When CeCuNTe in P4/nmm is calculated with r2SCAN, the energy above hull is 2 meV/atom, the cohesive energy is 4.88 eV/atom, the density is 7.41 g/cm³ and the formation energy with spin-orbit coupling is -1.147 eV/atom. When TiTaSbO₆ in P1̄, triclinic is calculated with r2SCAN, the energy above hull is 8 meV/atom, the cohesive energy is 6.30 eV/atom, the density is 6.71 g/cm³ and the formation energy with spin-orbit coupling is -2.710 eV/atom. We ran r2SCAN on TiRuIrAl in F4̄3m, cubic and found that its energy above hull is 0.0 meV/atom, its cohesive energy is 6.51 eV/atom, its density is 10.98 g/cm³ and its formation energy with spin-orbit coupling is -1.080 eV/atom. When RbNpNbO6 in Imma is calculated with r2SCAN, the energy above hull is 31 meV/atom, the cohesive energy is 6.03 eV/atom, the density is 5.53 g/cm³ and the formation energy with spin-orbit coupling is -2.889 eV/atom. When FrGaS2 in C2/c is calculated with r²SCAN+rVV10, the energy above hull is 0.0 meV/atom, the density is 4.73 g/cm³ and the formation energy with spin-orbit coupling is -1.230 eV/atom. We ran r²SCAN+rVV10 on Ca2GeTe4 in Pnma and found that its energy above hull is 66 meV/atom, its cohesive energy is 3.70 eV/atom, its density is 4.41 g/cm³ and its formation energy with spin-orbit coupling is -1.050 eV/atom. We ran r²SCAN+rVV10 on Bi₂PdF₈ in C2/m, monoclinic and found that its energy above hull is 61 meV/atom, its cohesive energy is 3.78 eV/atom, its density is 7.91 g/cm³ and its formation energy with spin-orbit coupling is -2.162 eV/atom. When Pb₇SBr₁₂ in R3̄, rhombohedral is calculated with r²SCAN+rVV10, the energy above hull is 61 meV/atom, the cohesive energy is 3.09 eV/atom, the density is 5.66 g/cm³ and the formation energy with spin-orbit coupling is -0.861 eV/atom. We ran r2SCAN on CuInHfS₃ in P2₁/m, monoclinic and found that its energy above hull is 58 meV/atom, its cohesive energy is 4.67 eV/atom, its density is 5.74 g/cm³ and its formation energy with spin-orbit coupling is -1.075 eV/atom. We ran r²SCAN+rVV10 on C₁₀H₁₈N₈S₂ in C2/c, monoclinic and found that its energy above hull is 247 meV/atom, its cohesive energy is 4.31 eV/atom and its density is 1.47 g/cm³. In the lab, IrSbAs (P21/c) shows a density of 11.04 g/cm³ (arsenopyrite, 298 K). We ran r2SCAN on IrSbAs in P2₁/c, monoclinic and found that its energy above hull is 108 meV/atom, its cohesive energy is 4.60 eV/atom, its density is 10.76 g/cm³ and its formation energy with spin-orbit coupling is -0.406 eV/atom. In the lab, TaS2 (P63/mmc) shows a density of 6.86 g/cm³ (hexagonal) and a formation enthalpy of -1.223 eV/atom (powder, Kubaschewski's thermochemical tables). In the lab, TaS2 (phase not stated) shows a cohesive energy of 5.87 eV per atom. When 2H-TaS₂ is calculated with r²SCAN+rVV10, the energy above hull is 0.0 meV/atom, the cohesive energy is 6.05 eV/atom, the density is 6.96 g/cm³ and the formation energy with spin-orbit coupling is -1.210 eV/atom.